{"formula": "CaP₅", "sg": "P2₁/m, #11", "xc": "PBEsol", "formation enthalpy [eV per atom]": -0.41}
{"formula": "α-PbF2", "sg": "Pnma", "xc": "r2SCAN", "volume per atom [Å³/atom]": 17.6, "experiment": "volume 16.01 Å³/atom (diffraction)"}
{"formula": "Hg₂ZnS₃", "sg": "P3m1, #156", "xc": "HSE06", "calculated band-gap energy [eV]": 0.68}
{"formula": "beta-NiZn", "sg": "Pm3̄m, #221", "xc": "SevenNet-0 (machine-learned potential)", "volume per atom [Å³/atom]": 12.0, "experiment": "volume 12.30 Å³/atom (diffraction)"}
{"formula": "InTaS2Se2", "sg": "Pm", "case": "sheet, 2 layers", "xc": "PBE+D3(BJ)", "average nearest-neighbour interatomic distance [angstrom]": 2.522, "thickness excluding van der Waals radii [angstrom]": 8.968, "avg. interlayer spacing [angstrom]": 5.867}
{"formula": "LuAg4", "sg": "I4/m", "xc": "r2SCAN", "formation enthalpy [eV per atom]": -0.20}
{"formula": "Li₂InGaTe₄", "sg": "I4̄, #82", "xc": "PET-OMAD-S (machine-learned potential)", "volume per atom [Å³/atom]": 30.9}
{"formula": "hcp Re", "sg": "P6₃/mmc, #194", "case": "at 2 GPa", "xc": "EAM (force field)", "lowest zone-center optical phonon frequency (negative if imaginary) [cm⁻¹]": 126.9}
{"formula": "Ac₂NiPdO₆", "sg": "R3̄, #148", "xc": "PBE+U", "volumetric mass density [g cm⁻³]": 9.01}
{"formula": "TlCdCl3", "sg": "Pnma", "xc": "HSE06", "calculated band-gap energy [eV]": 4.01}
{"formula": "SmZn2", "sg": "Imma", "xc": "PBE", "modulus of rigidity (G) [GPa]": 27, "elastic modulus [GPa]": 70}
{"formula": "NiMnSe₂", "sg": "C2, #5", "xc": "r2SCAN", "energy of the lowest non-ferromagnetic order relative to the ferromagnetic state [meV per magnetic atom]": 13}